Calculated properties

Calculations on Ba(BrO3)2·H2O [No. 15] with r2SCAN shifted to the HSE06 gap yield a refractive index at long wavelengths of 1.75, an electronic permittivity of 3.06, a refractive index at 589 nm of 1.77, a birefringence at long wavelengths of 0.119, a birefringence at 589 nm of 0.127 and a Abbe number of 42. Experimentally, Ba(BrO3)2·H2O (C2/c) has a refractive index of 1.738 (powder, at 589 nm, greatest principal value, grain immersion in white light).

Calculations on C10H10Cl2N2O8 [P21/c] with r2SCAN+rVV10 shifted to the HSE06 gap yield a refractive index at long wavelengths of 1.74, an electronic permittivity of 3.03, a refractive index at 589 nm of 1.78, a birefringence at long wavelengths of 0.335, a birefringence at 589 nm of 0.384 and a Abbe number of 23.

With r2SCAN+rVV10 shifted to the HSE06 gap, we obtain for U(HPO3)2 [P-3m1] a refractive index at long wavelengths of 1.67, an electronic permittivity of 2.79, a refractive index at 589 nm of 1.69, a birefringence at long wavelengths of 0.074, a birefringence at 589 nm of 0.081 and a Abbe number of 49.

Calculations on Ba2Nb2O7 [No. 12] with r2SCAN shifted to the HSE06 gap yield a refractive index at long wavelengths of 1.79, an electronic permittivity of 3.21, a refractive index at 589 nm of 1.82, a birefringence at long wavelengths of 0.069, a birefringence at 589 nm of 0.073 and a Abbe number of 37.

With r2SCAN shifted to the HSE06 gap, we obtain for YCuSe2 [No. 14] a refractive index at long wavelengths of 2.96, an electronic permittivity of 8.76, a refractive index at 589 nm of 3.40, a birefringence at long wavelengths of 0.114, a birefringence at 589 nm of 0.265 and an onset of direct absorption at 1 per μm of 1.84 eV.

With r2SCAN shifted to the HSE06 gap, we obtain for Ba2BiScO5 [Cmc21] a refractive index at long wavelengths of 2.14, an electronic permittivity of 4.57, a refractive index at 589 nm of 2.21, a birefringence at long wavelengths of 0.081, a birefringence at 589 nm of 0.089 and a Abbe number of 20.

Calculations on Ba2Ca(BO3)2 [No. 166] with r2SCAN shifted to the HSE06 gap yield a refractive index at long wavelengths of 1.77, an electronic permittivity of 3.15, a refractive index at 589 nm of 1.79, a birefringence at long wavelengths of 0.085, a birefringence at 589 nm of 0.089 and a Abbe number of 54.

With r2SCAN+rVV10 shifted to the HSE06 gap, we obtain for KYTe2 [No. 166] a refractive index at long wavelengths of 2.45, an electronic permittivity of 6.02, a refractive index at 589 nm of 2.71, a birefringence at long wavelengths of 0.153, a birefringence at 589 nm of 0.261 and an onset of direct absorption at 1 per μm of 3.02 eV.

With r2SCAN+rVV10 shifted to the HSE06 gap, we obtain for Rb2LiGdI6 [No. 225] a refractive index at long wavelengths of 1.88, an electronic permittivity of 3.54, a refractive index at 589 nm of 1.94, a Abbe number of 23, an onset of direct absorption at 1 per μm of 3.84 eV and a calculated onset above band gap of 0.08 eV.

Calculations on AgAl2OCl5 [No. 61] with r2SCAN shifted to the HSE06 gap yield a refractive index at long wavelengths of 1.64, an electronic permittivity of 2.69, a refractive index at 589 nm of 1.66, a birefringence at long wavelengths of 0.013, a birefringence at 589 nm of 0.014 and a Abbe number of 48.

Calculations on Na3CePu3S8 [R-3m] with r2SCAN+rVV10 shifted to the HSE06 gap yield a refractive index at long wavelengths of 2.54, an electronic permittivity of 6.46, a refractive index at 589 nm of 2.83, a birefringence at long wavelengths of 0.545, a birefringence at 589 nm of 0.814 and an onset of direct absorption at 1 per μm of 1.38 eV.

With r2SCAN+rVV10 shifted to the HSE06 gap, we obtain for Rb2CuTaS4 [No. 70] a refractive index at long wavelengths of 2.12, an electronic permittivity of 4.47, a refractive index at 589 nm of 2.22, a birefringence at long wavelengths of 0.189, a birefringence at 589 nm of 0.229 and a Abbe number of 14.

With r2SCAN shifted to the HSE06 gap, we obtain for ZnBeSi2O6 [No. 72] a refractive index at long wavelengths of 1.56, an electronic permittivity of 2.45, a refractive index at 589 nm of 1.58, a birefringence at long wavelengths of 0.042, a birefringence at 589 nm of 0.044 and a Abbe number of 76.

Calculations on Pb2HgNpO6 [No. 146] with r2SCAN shifted to the HSE06 gap yield a refractive index at long wavelengths of 2.40, an electronic permittivity of 5.77, a refractive index at 589 nm of 2.52, a birefringence at long wavelengths of 0.045, a birefringence at 589 nm of 0.046 and a Abbe number of 15.

With r2SCAN shifted to the HSE06 gap, we obtain for Li3Nd2HoS6 [No. 12] a refractive index at long wavelengths of 2.34, an electronic permittivity of 5.47, a refractive index at 589 nm of 2.47, a birefringence at long wavelengths of 0.102, a birefringence at 589 nm of 0.123 and a Abbe number of 13.

With r2SCAN+U shifted to the HSE06 gap, we obtain for CeAc(BO3)2 [No. 15] a refractive index at long wavelengths of 1.75, an electronic permittivity of 3.06, a refractive index at 589 nm of 1.76, a birefringence at long wavelengths of 0.063, a birefringence at 589 nm of 0.066 and a Abbe number of 69.

With r2SCAN+rVV10 shifted to the HSE06 gap, we obtain for CsNa2PuI6 [No. 146] a refractive index at long wavelengths of 1.81, an electronic permittivity of 3.28, a refractive index at 589 nm of 1.86, a birefringence at long wavelengths of 0.010, a birefringence at 589 nm of 0.012 and a Abbe number of 25.

With r2SCAN+rVV10 shifted to the HSE06 gap, we obtain for Sr3Er2UAs6 [No. 12] a refractive index at long wavelengths of 3.37, an electronic permittivity of 11.4, a refractive index at 589 nm of 4.65, a birefringence at long wavelengths of 0.284, a birefringence at 589 nm of 0.464 and an onset of direct absorption at 1 per μm of 1.39 eV.

Calculations on SrHfF6 [No. 225] with r2SCAN shifted to the HSE06 gap yield a refractive index at long wavelengths of 1.36, an electronic permittivity of 1.84, a refractive index at 589 nm of 1.36, a Abbe number of 88, an onset of direct absorption at 1 per μm of 9.68 eV and a calculated onset above band gap of 0.39 eV.

With r2SCAN+rVV10 shifted to the HSE06 gap, we obtain for Tl3Bi2NpTe6 [No. 12] a refractive index at long wavelengths of 3.97, an electronic permittivity of 15.7, a refractive index at 589 nm of 5.58, a birefringence at long wavelengths of 0.062, a birefringence at 589 nm of 0.245 and an onset of direct absorption at 1 per μm of 1.40 eV.

Calculations on C36H34O4 [No. 2] with r2SCAN+rVV10 shifted to the HSE06 gap yield a refractive index at long wavelengths of 2.09, an electronic permittivity of 4.38, a birefringence at long wavelengths of 1.044, an onset of direct absorption at 1 per μm of 2.17 eV, a calculated onset above band gap of 0.12 eV and an onset of direct absorption at 10 per μm of 2.17 eV.

With r2SCAN shifted to the HSE06 gap, we obtain for K4P2Se6·4H2O [No. 64] a refractive index at long wavelengths of 2.01, an electronic permittivity of 4.05, a refractive index at 589 nm of 2.11, a birefringence at long wavelengths of 0.160, a birefringence at 589 nm of 0.189 and a Abbe number of 14.

With r2SCAN+rVV10 shifted to the HSE06 gap, we obtain for C14H15N3O [P21] a refractive index at long wavelengths of 1.74, an electronic permittivity of 3.01, a refractive index at 589 nm of 1.77, a birefringence at long wavelengths of 0.153, a birefringence at 589 nm of 0.169 and a Abbe number of 30.

With r2SCAN shifted to the HSE06 gap with spin–orbit coupling, we obtain for RbGaPo2 [No. 140] a refractive index at long wavelengths of 3.01, an electronic permittivity of 9.05, a refractive index at 589 nm of 3.13, a birefringence at long wavelengths of 0.507, a birefringence at 589 nm of 0.943 and an onset of direct absorption at 1 per μm of 1.49 eV.